Calculated properties

According to LDA, RuTaLiSi [No. 216] has a calculated band gap of 0.44 eV. According to r2SCAN-L, Ge$_{i}^{0}$ in Zn$_4$Rh$_2$GeSi [No. 187] (calculated in a cell of 32 atoms) (remark: doubtful: the average over energy may be far from the value at the Fermi level itself, and can even change the other way) has a density of states within about 0.4 eV of the Fermi level of 0.248 states/eV per atom. At the r2SCAN level, LiHg$_2$N$_2$O$_6$ [No. 12] shows a states at Fermi level with spin-orbit coupling of 0.04 per eV per atom. According to r2SCAN+rVV10, VRbN$_2$ [No. 15] has a volume of 18.0 Å³/atom. At the r2SCAN+rVV10 with HSE06 band edges level, Al$_{i}$ in AlSr$_3$As$_3$ [No. 64] (optimal growth conditions for forming the defect) shows a formation energy with Fermi level at valence band top (charge +3) of -0.53 eV. According to r2SCAN, HfSb [No. 198] has a reflectance (450 nm) of 46 %, a reflectance (550 nm) of 46 %, a reflectance (633 nm) of 48 % and a reflectance (650 nm) of 48 %. At the r2SCAN + spin-orbit coupling level, free holes in BiSb$_3$Te$_6$ [No. 160] (remark: The undoped crystal's own electrons and holes change the coefficient by 10 μV/K or more up to 10¹⁹ per cm³ at 300 K, up to 10¹⁹ at 600 K and up to 10²⁰ at 900 K, and the second set's often at heavier doping and lower temperature too. Those values hang on the gap, and on giving electrons and holes the same relaxation time. r2SCAN usually makes a gap too narrow. HSE06 gives these bands a gap of 0.13 eV) shows a Seebeck coefficient at 900 K (doping 1e+18 per cm³) of 47 μV/K, a Seebeck coefficient at 900 K (doping 1e+19 per cm³) of 68 μV/K and a Seebeck coefficient at 900 K (doping 1e+20 per cm³) of 157 μV/K. According to r2SCAN, Cl$_{Se}$ (site 1 of 2) in Zn$_2$Hg$_2$SeTe$_3$ [No. 6] (sublattice concentration 1/4) has a calculated gap between filled and empty levels of 0.000 eV. According to r2SCAN+rVV10 and r2SCAN, Ag$_2$CaBaAs$_2$ [No. 164] has a strongest infrared line of 173 cm-1, a strongest infrared line's intensity of 671 km/mol, a total infrared intensity of 1543 km/mol and a highest polar longitudinal frequency of 216 cm-1. According to r2SCAN+rVV10, La$_6$P$_2$Se$_3$S [No. 12] has a shear modulus of 42.8 GPa, a Young's modulus of 109 GPa, a Poisson ratio of 0.27, a density of 5.86 g/cm³, a hydrostatic bulk modulus of 77.8 GPa and a universal anisotropy index of 1.6. At the SevenNet-0 (machine-learned potential) level, In$_2$AgBr$_7$ [No. 166] shows an energy of formation of -0.60 eV/atom. According to HSE06 + spin-orbit coupling, holes in La2ZnSnS5 [Cmc21] has a Seebeck coefficient at 300 K (doping 1e+18 per cm³) of 525 μV/K, a Seebeck coefficient at 300 K (doping 1e+19 per cm³) of 330 μV/K, a Seebeck coefficient at 300 K (doping 1e+20 per cm³) of 155 μV/K and a Seebeck coefficient at 300 K (doping 1e+21 per cm³) of 54 μV/K. At the r2SCAN level, the (110) surface of Sc8C2N3 [C2/m] (11.0 Å film) shows a mean distance to the nearest neighbour of 2.181 Å, a distance between the film's outermost nuclei of 9.866 Å and a shortest distance between two atoms of 2.099 Å. According to r2SCAN, Ti$_5$Y [No. 189] has a resistivity times mean free path along worst axis of 24.2 ×10⁻¹⁶ Ω m². At the r2SCAN+rVV10 level, the Cu$_3$PSe$_2$S$_2$(110) surface [No. 31] shows a surface ionization energy of 4.97 eV. According to rVV10, C13H17F2N5O2Pt [P-1] (remark: doubtful) has a hole mass (harmonic mean over directions) of 0.934 m_e. At the r2SCAN level, RhFeAs$_4$ [No. 10] shows a states at the Fermi level of 0.28 per eV per atom. At the GW (G0W0@r2SCAN) level, AgNO3 [R3c] shows a calculated least direct gap of 4.61 eV, a quasiparticle weight at valence top of 0.75, a quasiparticle weight at conduction bottom of 0.78, a calculated band gap with spin-orbit coupling of 4.35 eV and a calculated least direct gap with spin-orbit coupling of 4.53 eV. According to r2SCAN, CePtSn [Pnma] has a states at the Fermi level of 0.78 per eV per atom. At the r2SCAN level, La$_4$O$_4$BrCl$_3$ [No. 99] shows an electron mass (in the ab plane) of 0.71 m_e and an electron mass (along c) of 2.0 m_e. According to r2SCAN + spin-orbit coupling, Sc2GeO5 [C2/c] has a valence spin splitting of 0.00 meV, a valence spin splitting coefficient α of 0.00 eV Å, a conduction spin splitting of 0.00 meV and a conduction spin splitting coefficient α of 0.00 eV Å. According to r2SCAN, glassy SnO$_2$-Ga$_2$O$_3$-WO$_3$ (14.9 mol% Ga$_2$O$_3$ and 13.8 mol% WO$_3$, balance SnO$_2$) (remark: a learned potential made the glass) has a static dielectric constant of 12.889. At the Boltzmann equation in PET-MAD, on a structure that the potential relaxed and DFT didn't level, Cu$_3$TaPo$_4$ [No. 42] (temperature: 300) shows a share of the lattice thermal conductivity that is tunnelling between modes at 300 K by the Boltzmann equation in a learned potential of 4.04 %, a share of the heat-carrying phonons' scattering that is by four-phonon collisions at 300 K by the Boltzmann equation in a learned potential of 16.1 %, a free path beyond which half of the heat is carried at 300 K by the Boltzmann equation in a learned potential of 32.7 nm, a lattice thermal conductivity along a at 300 K by the Boltzmann equation in a learned potential of 1.32 W/(m K), a lattice thermal conductivity along b at 300 K by the Boltzmann equation in a learned potential of 1.65 W/(m K) and a lattice thermal conductivity along c at 300 K by the Boltzmann equation in a learned potential of 1.02 W/(m K). At the r2SCAN level, C$_6$H$_4$O$_4$N$_2$·H$_2$O [No. 2] shows an electronic permittivity by r2SCAN of 2.83. According to r2SCAN with HSE06 band edges, Cl$_{O}$ in palladium selenate (PdSeO$_4$) [No. 15] (Wyckoff position 8f (0.02, 0.23, 0.08), chemical potentials set by the host's decomposition products) has a formation energy with Fermi level at valence band top (charge +1) of 1.31 eV, a formation energy with Fermi level at valence band top (charge 0) of 2.08 eV and a formation energy with Fermi level at valence band top (charge -1) of 3.68 eV. At the PET-MAD-S 1.6 (machine-learned potential) level, CaSrF$_2$ [No. 166] shows an elastic constant C44 of 28.98 GPa, a Poisson's ratio (Hill average) of 0.249, a longitudinal speed of sound in a polycrystal of 5.308 km/s, a transverse speed of sound in a polycrystal of 3.070 km/s and an elastic Debye temperature of 356.6 K. According to r2SCAN, Al$_8$Pt$_2$Mn [No. 71] has a mean Bader charge (Mn) of -0.74 e, a mean Bader charge (Pt) of -4.39 e and a mean Bader charge (Al) of 1.19 e. At the r2SCAN+U level, Mn$_2$EuO$_3$ [No. 164] shows an energy of formation of -2.27 eV/atom. According to r2SCAN, MgAg3ZnGa [P21/m] has a nearest neighbours (Ag–Ga) of 2.69 Å, a nearest neighbours (Ag–Zn) of 2.71 Å and a nearest neighbours (Mg–Ag) of 2.82 Å. As measured, Si3N4 (P63/m) has a volume of 10.39 Å³/atom (150 K, diffraction). According to PBEsol, willemite-II silicon nitride has a volume of 9.6 Å³/atom. According to r2SCAN+rVV10, Cs3VO3Se [P21/m] has a mean electron mass of 3.90 m_e. At the r2SCAN level, Sr3Rh7Sn2 [R-3m] shows a mean Bader basin volume (Sr) of 17.6 Å³, a mean Bader basin volume (Rh) of 21.0 Å³ and a mean Bader basin volume (Sn) of 17.6 Å³.